Simulation summary

| Compound | Symmetry | System | measured | Method | Remark | Result |
|---|---|---|---|---|---|---|
| PaSnCl6 | #148 | - | - | r2SCAN+rVV10 | - | in-plane electron effective mass m*ab 3.4 m_0; electron m* (∥ c) 2.7 m_0 |
| Cu4CdZnO8 | #216 | - | - | Boltzmann equation in r2SCAN | - | wave-like tunneling fraction of the lattice thermal conductivity at 300 K from the Boltzmann transport equation with r2SCAN 3.96 %; mean relative phonon linewidth at 300 K (BTE, r2SCAN) 1.08 % |
| Ti2CuSi2 | #12 | - | - | DFT-r2SCAN | metallic, and in good metals electrons carry most of the heat | Pugh ratio (K/G) 1.83; speed of sound (longitudinal) 7.36 km s⁻¹; shear wave velocity 4.14 km s⁻¹; average sound velocity 4.60 km s⁻¹; Debye temperature (ΘD) 567 K; minimum lattice thermal conductivity κ_min 1.5 W m⁻¹ K⁻¹ |
| Ga5P3Se2S | #25 | - | - | DFT-r2SCAN | signs depend on the cell's orientation | electro-optic tensor element r51 2.32 pm/V; electro-optic tensor element r13 2.10 pm/V; electro-optic tensor element r23 -1.90 pm/V; electro-optic tensor element r42 -1.87 pm/V; electro-optic tensor element r33 0.50 pm/V |
| Pd2Ag5Al | #55 | - | - | DFT-r2SCAN | - | DOS at the Fermi level 0.30 per eV per atom |
| RaTi(BO3)2 | #166 | - | - | DFT-r2SCAN | - | magnitude of CQ(O) 3.74 MHz; highest NQR transition frequency for O 1.00 MHz |
| ZnAl3GeN5 | #20 | - | - | DFT-r2SCAN | - | enthalpy of formation -1.1 eV atom⁻¹ |
| WFe7C | #119 | - | - | DFT-r2SCAN | - | magnetic moment per atom 1.8 μB/atom |
| PtN2Se2 | #12 | - | - | DFT-HSE06 | - | calculated minimum direct energy gap 2.25 eV; bandgap calculated with spin–orbit coupling (SOC) 1.81 eV; calculated direct gap Eg,dir with spin-orbit coupling included 2.13 eV |
| HfVO4 | #109 | - | - | DFT (LDA) | - | density of states within about 0.4 eV of the Fermi energy 0.396 states/eV per atom; spin polarization near the Fermi level 81.82 %; maximum atom-resolved spin moment 0.771 Bohr magnetons |
| Mn3PtPd2 | #123 | - | - | PET-OMat-S (machine-learned potential) | not the ground state | bulk modulus B 120 GPa |
| Zr5Te4 | I4/m | -1.5% biaxial strain in the (001) plane | unstrained Zr5Te4 (I4/m): volume = 24.74 Å³/atom (293 K, diffraction) | CHGNet 0.3.0 (machine-learned potential) | - | volume per atom 25 A^3/atom |
| Y3TaN4 | #65 | - | - | PET-OMAD-S (machine-learned potential) | - | lowest q = 0 optical phonon frequency ν_opt (minus sign if imaginary) 112.0 cm-1 |
| SnMo6S8 Chevrel phase | - | - | - | DFT-r2SCAN | - | interband imaginary permittivity ε″ at 0.5 eV 14; interband imaginary permittivity ε″ at 0.75 eV 6.2; interband imaginary permittivity ε″ at 1 eV 4.1; interband imaginary permittivity ε″ at 1.25 eV 2.5; interband imaginary permittivity ε″ at 1.5 eV 11; interband imaginary permittivity ε″ at 2 eV 12 |
| ordered Sr0.5Ca0.5O | #166 | - | - | DFT-r2SCAN | - | highest phonon frequency ω_max 520 cm-1; highest long-wavelength LO phonon frequency ωLO 520 cm-1; average phonon frequency ⟨ω⟩ 255 cm-1; θD (from mean phonon frequency) 489 K; width of the largest phonon bandgap 0 cm-1; vibrational energy at 0 K 47.4 meV atom⁻¹ |
| Ca2GeB2O7 | #113 | - | - | DFT-r2SCAN | - | one-dimensional r.m.s. amplitude of vibration of calcium atoms at 298 K 0.074 Å; one-dimensional r.m.s. amplitude of vibration of germanium atoms at 298 K 0.057 Å; one-dimensional r.m.s. amplitude of vibration of boron atoms at 298 K 0.067 Å; one-dimensional r.m.s. amplitude of vibration of oxygen atoms at 298 K 0.074 Å |
| DyAuGe | #186 | holes | - | r2SCAN with spin–orbit coupling | The undoped crystal's own electrons and holes change the coefficient by 10 μV/K or more up to 10²⁰ per cm³ at 300 K, up to 10²⁰ at 600 K and up to 10²⁰ at 900 K, and the second set's often at heavier doping and lower temperature too. Those values, of which some even have their sign reversed, hang on the overlap, and on giving electrons and holes the same relaxation time. r2SCAN can close a real gap. In the DFT code and without spin-orbit coupling, HSE06 gives these bands no gap | S (600 K, doping 1e+18 cm⁻³) -27 μV K⁻¹; S (600 K, doping 1e+19 cm⁻³) -25 μV K⁻¹; S (600 K, doping 1e+20 cm⁻³) -10 μV K⁻¹; S (600 K, doping 1e+21 cm⁻³) 32 μV K⁻¹ |
| (NH4)2RuCl6 | #225 | - | - | r2SCAN+rVV10 | - | conduction-band effective mass 2.80 m_0 |
| ordered Cd0.2Zn0.8Se | #160 | holes | - | r2SCAN with spin–orbit coupling | - | maximum power factor divided by relaxation time at 300 K 2.6 ×10¹⁰ W/(m K² s); maximum power factor divided by relaxation time at 600 K 8.1 ×10¹⁰ W/(m K² s) |
| La3IrPt2Ga3 | P-62m | - | - | DFT-r2SCAN | - | ε′(633 nm) 0.68; ε2 at 633 nm 14 |
| NaHSeO4 | #82 | - | - | DD-r2SCANH | - | calculated smallest direct gap 7.093 eV |
| Cs3(SeO4)F | I4/mcm | - | - | DFT-r2SCAN | - | mean Bader atomic volume of cesium 34.6 Å³; mean Bader atomic volume of selenium 8.3 Å³; mean Bader atomic volume of oxygen 18.1 Å³; mean Bader atomic volume of fluorine 17.4 Å³ |
| Mo0.6W0.4 glass | - | - | - | DFT-r2SCAN | a learned potential made the glass; some cells are partly ordered; this method failed its lab check | thermal conductivity at 100 K 2.70 W m⁻¹ K⁻¹; thermal conductivity at 150 K 3.90 W m⁻¹ K⁻¹; thermal conductivity at 200 K 5.06 W m⁻¹ K⁻¹; thermal conductivity at 250 K 6.22 W m⁻¹ K⁻¹; thermal conductivity at 400 K 9.68 W m⁻¹ K⁻¹; thermal conductivity at 500 K 12.0 W m⁻¹ K⁻¹ |
| V4CoRu5 | #123 | - | - | DFT-r2SCAN | - | electron occupation of the 3d subshell per vanadium atom 3.8; vanadium 3d band centre (filled states only, Fermi level at zero) -2.78 eV; electron occupation of the 3d subshell per cobalt atom 7.6; cobalt 3d band centre (filled states only, Fermi level at zero) -2.94 eV; electron occupation of the 4d subshell per ruthenium atom 7.3; ruthenium 4d band centre (filled states only, Fermi level at zero) -3.43 eV |